Computed values

| Crystal | Symmetry | System | Functional | Remark | Result | measured |
|---|---|---|---|---|---|---|
| AcFe2PaO8 | I-4m2 | - | HSE | - | computed band gap E_g 1.91 eV | - |
| CsYF4 | Cmcm | - | r²SCAN | - | net spin moment 0.00 μB/atom | - |
| LaIrAs2 | Cmcm | - | r²SCAN | - | elastic stiffness constant C11 174 GPa; elastic stiffness constant C12 81.2 GPa; elastic stiffness constant C13 81.1 GPa; elastic stiffness constant C22 207 GPa; elastic stiffness constant C23 75.3 GPa; elastic stiffness constant C33 197 GPa | - |
| Fe2CoNi | P4/mmm | (110) surface | r²SCAN | - | work function 4.80 eV | - |
| cubic double perovskite Sr2CdWO6 | Fm-3m | - | HSE | - | computed band gap E_g 4.49 eV | - |
| EuPd3 | - | (111) thin film, t ≈ 7 Å, outermost Eu atoms replaced with Y | HSE03 | - | work function 4.06 eV | - |
| Cs3BiO3 | P213 | at 300 K | r2SCAN+rVV10 | - | lattice component of thermal conductivity (κ_l) 0.69 W m-1 K-1; isotopically pure lattice thermal conductivity 0.69 W m-1 K-1; lattice thermal conductivity at a grain size of 100 nm 0.58 W m-1 K-1; phonon thermal diffusivity D_ph 0.50 mm²/s; isochoric heat capacity per unit volume 1.39 MJ/(m³ K); heat-capacity-weighted anharmonic linewidth (% of frequency) 4.6 | - |
| MnPd6In | P4/mmm | - | r²SCAN | - | volume 15.4 Å³ per atom | - |
| low cristobalite (SiO2) | - | O 1s XPS peak, reference: IrO2, in space group 136 | r²SCAN | - | electron binding energy with the valence band edge E_v taken as zero 529.73 eV; core-level shift -0.27 eV; core-level shift excluding final-state screening -3.82 eV; relaxation contribution to the binding energy shift 3.55 eV | - |
| Hf2ZrTaW4Si4 | Amm2 | - | r²SCAN | - | volume 15.9 Å³ per atom | - |
| Au3Hg2 | I4/mmm | - | r2SCAN+SOC | doubtful: it includes the strain energy of another functional's geometry | formation enthalpy 0.07 eV per atom | - |
| NaBeAs | P63/mmc | temperature: 900, bands: hse06, carriers: holes, doping: 19 | strained cells' levels (r2SCAN, without spin-orbit coupling) | - | hole deformation potential 3.2 eV | - |
| K2NaO(NO2) | I4cm | - | r2SCAN shifted to the HSE06 gap | - | RI at 589 nm (polarization ⊥ c) 1.53; index of refraction for c-polarized light (589 nm) 1.91 | - |
| Ag2MnSe3S | P21 | - | r2SCAN+rVV10 | - | formation enthalpy -0.22 eV per atom | - |
| CsTmSiS4 | P212121 | temp. 300 K | r2SCAN+rVV10 | - | lattice component of thermal conductivity (κ_l) 1.0 W m-1 K-1; isotopically pure lattice thermal conductivity 1.0 W m-1 K-1; lattice thermal conductivity at a grain size of 100 nm 0.84 W m-1 K-1; phonon thermal diffusivity D_ph 0.71 mm²/s; isochoric heat capacity per unit volume 1.41 MJ/(m³ K); heat-capacity-weighted anharmonic linewidth (% of frequency) 2.4 | - |
| NiTiF6 | Fm-3m | - | HSE | - | computed direct band gap 5.19 eV | - |
| Ba2Sr2Bi2S | I4/mmm | conduction-band electrons | r2SCAN + spin-orbit coupling | The undoped crystal's own electrons and holes change the coefficient by 10 μV/K or more up to 10¹⁸ per cm³ at 600 K and up to 10¹⁹ at 900 K, and the second set's often at heavier doping and lower temperature too. Those values hang on the gap, and on giving electrons and holes the same relaxation time. r2SCAN usually makes a gap too narrow | 300 K Seebeck coefficient when doped to 1e+18 carriers per cubic centimeter -341 μV/K; 300 K Seebeck coefficient when doped to 1e+19 carriers per cubic centimeter -160 μV/K; 300 K Seebeck coefficient when doped to 1e+20 carriers per cubic centimeter -51 μV/K | - |
| Zn3N2 | Fmmm | - | GGA-PBEsol | doubtful: it relaxed to a cell whose proportions differ from the given one's by over 8% | C33 318.2 GPa; C44 8.65 GPa; isotropic Poisson ratio (VRH) 0.407 | - |
| MgPt2Sn | I4/mmm | - | r²SCAN | without LO-TO splitting | highest phonon wavenumber at q = 0 (without LO–TO splitting) 253 cm-1 | - |
| Y5Ir2Ga | I4/mcm | - | r²SCAN | - | gallium electric field gradient (V_zz) 0.25 ×10²¹ V/m²; gallium electric field gradient (EFG) asymmetry parameter 0.00; magnitude of C_Q(Ga) 1.02 MHz; highest Ga NQR frequency 0.510 MHz | - |
| C9H7CrO3 | P-1 | - | r2SCAN+rVV10 | - | electron DOS effective mass 12 mₑ; effective density of states at the conduction band edge at room temperature 1e+21 per cm³; energy difference between the first and second conduction bands 1.28 eV; hole density-of-states effective mass 21 mₑ; 300 K effective density of valence-band states N_V 2.4e+21 per cm³; energy separation between the two highest valence bands 0.00 eV | - |
| V2SiO5 | Fddd | - | r2SCAN+U | - | net spin moment 0.00 μB/atom | - |
| LiHg2InTe4 | I-4 | - | r²SCAN | - | calculated density 6.27 g/cm3; energy relative to the most stable decomposition products 5 meV atom⁻¹; cohesive energy per atom 2.23 eV per atom | - |
| La2PdGa3 | P63/mmc | - | r²SCAN | - | magnitude of C_Q(Pd) 21.3 MHz; highest Pd NQR frequency 6.39 MHz; gallium electric field gradient (V_zz) 5.81 ×10²¹ V/m²; gallium electric field gradient (EFG) asymmetry parameter 0.86; magnitude of C_Q(Ga) 24.0 MHz; highest Ga NQR frequency 13.4 MHz | - |
| Ti2Ni | Fd-3m | - | r²SCAN | - | volume 14.8 Å³ per atom | volume = 14.94 Å³/atom (diffraction) |
| CsB3O5 | P212121 | with r2SCAN cell and atomic positions | LC-ωPBE | - | computed band gap E_g 12.81 eV | optical gap = 7.42 eV (absorption edge) |
| (11-28) Ca3SbBO3 surface | P63/mmc | - | band alignment in G0W0 (on r2SCAN's bands) | about 1.2 eV less on a face of like energy | G0W0 ionization potential of the most stable surface 5.12 eV; surface electron affinity χ at the G_0W_0 level 1.46 eV | - |
| Au (001)/Sr2TiO4 (001) | - | - | r2SCAN+rVV10 | this method failed a lab check: a work of adhesion's change between two substrates | W_sep 0.890 J/m²; adhesion work (no more than twice the surface energy of the metal) 0.888 J/m²; equilibrium wetting angle θ_eq 111 deg | - |
| amorphous Si2Sm2O7 on GaN | - | - | r2SCAN with hybrid band edges | a learned potential made the glass; this method failed a lab check: barrier for electrons; 4f levels left out | conduction-edge offset (Si2Sm2O7 minus GaN) 2.65 eV | - |
| Mo2Si4O7(PO4)4 | P-1 | - | r2SCAN+U | - | mean-field estimate of the ordering temperature 7.6 K; Curie–Weiss temperature -6.3 K | - |
| chalcopyrite MgSiP2 | I-42d | - | PET-OMat-S (machine-learned potential) | - | formation enthalpy -0.43 eV per atom | - |
| LaBi3Se6 | P21/m | La on Bi's site, site 2e at 0.97 0.25 0.69, in the growth that favours it most | r2SCAN+rVV10 with HSE06 band edges | - | energy of formation for net charge +2 with the electron chemical potential at the VBM 0.25 eV; energy of formation for net charge 0 with the electron chemical potential at the VBM 0.07 eV | - |